r2SCAN run on Nb5Sn (space group Cmmm) finished: plasma frequency = 3.79 eV, rms Fermi velocity = 3.45 ×10⁵ m/s, resistivity times mean free path = 13.3 ×10⁻¹⁶ Ω m², lowest plasma frequency = 3.30 eV, highest plasma frequency = 4.49 eV, resistivity times mean free path along best axis = 9.88 ×10⁻¹⁶ Ω m²
r2SCAN+rVV10 run on RhPS4 (space group P-1), at T = 300 K finished: lattice thermal conductivity within one 100 nm grain (a) = 14 W/(m K), lattice thermal conductivity within one 100 nm grain (b) = 0.92 W/(m K), lattice thermal conductivity within one 100 nm grain (c) = 1.2 W/(m K)
r2SCAN run on HgCrTeO6 (space group P312) finished: density = 7.06 g/cm³, energy above competing phases = 24 meV/atom, cohesive energy = 3.85 eV/atom
r2SCAN run on ScRhF6 (space group R-3), at T = 300 K finished: lattice thermal conductivity (a) = 7.2 W/(m K), lattice thermal conductivity (b) = 7.2 W/(m K), lattice thermal conductivity (c) = 11 W/(m K)
r2SCAN run on IrAgZn2 (space group P4/mmm) finished: mean Bader charge (Ir) = -0.78 e, mean Bader charge (Ag) = -0.18 e, mean Bader charge (Zn) = 0.48 e
r2SCAN run on NbV5Mo2 (space group I4/mmm) finished: electrons per atom (filled shells, Nb 4d) = 4.5, band centre from the Fermi level (filled shells, Nb 4d) = -1.98 eV, electrons per atom (filled shells, V 3d) = 3.9, band centre from the Fermi level (filled shells, V 3d) = -1.48 eV, electrons per atom (filled shells, Mo 4d) = 5.4, band centre from the Fermi level (filled shells, Mo 4d) = -2.11 eV
r2SCAN+rVV10 run on NiCoS4 (space group P2/m) finished: resistivity times mean free path along worst axis = 33.7 ×10⁻¹⁶ Ω m²
r2SCAN+rVV10 run on RhTiTe4 (space group C2/m) finished: energy of formation = -0.58 eV/atom
HSE06 run on β-distrontium silicate, Al replacing Si finished: transition level above valence band (0/-1) = 1.27 eV, transition level below conduction band (0/-1) = 5.07 eV
r2SCAN+SOC run on TeO2 (space group Ima2), holes finished: Seebeck coefficient at 300 K (doping 1e+18 per cm³) = 679 μV/K, Seebeck coefficient at 300 K (doping 1e+19 per cm³) = 481 μV/K, Seebeck coefficient at 300 K (doping 1e+20 per cm³) = 286 μV/K, Seebeck coefficient at 300 K (doping 1e+21 per cm³) = 115 μV/K
HISS run on UCu2P2 (space group P-3m1) finished: density of states within about 0.2 eV of the Fermi level = 0.045 states/eV per atom, spin polarisation near the Fermi level = 93.17 %, largest spin moment on one atom = 1.833 μB; vs measured: ordered moment = 2 μB (for U)
HSE06+SOC run on SrZnTeO5 (space group C2/c), p-type transport finished: highest power factor over relaxation time (300 K) = 23 ×10¹⁰ W/(m K² s), highest power factor over relaxation time (600 K) = 34 ×10¹⁰ W/(m K² s), highest power factor over relaxation time (900 K) = 35 ×10¹⁰ W/(m K² s)
r2SCAN run on Fe4Rh3Ir (space group Pmmm) finished: electrons per atom (filled shells, Fe 3d) = 6.4, band centre from the Fermi level (filled shells, Fe 3d) = -4.04 eV, electrons per atom (filled shells, Rh 4d) = 8.4, band centre from the Fermi level (filled shells, Rh 4d) = -3.34 eV, electrons per atom (filled shells, Ir 5d) = 8.1, band centre from the Fermi level (filled shells, Ir 5d) = -3.52 eV
r2SCAN+rVV10 run on wurtzite CdSe (space group P63mc) finished: rms displacement along one axis at 0 K (Cd) = 0.048 Å, rms displacement along one axis at 0 K (Se) = 0.046 Å
PBE0 run on KSn(SO4)F (space group P-1) finished: net moment = 0.00 μB/atom
r2SCAN+U run on Cu3Cr2O8 (space group P-1) finished: nearest neighbours (Cr–O) = 1.63 Å, nearest neighbours (Cu–O) = 1.91 Å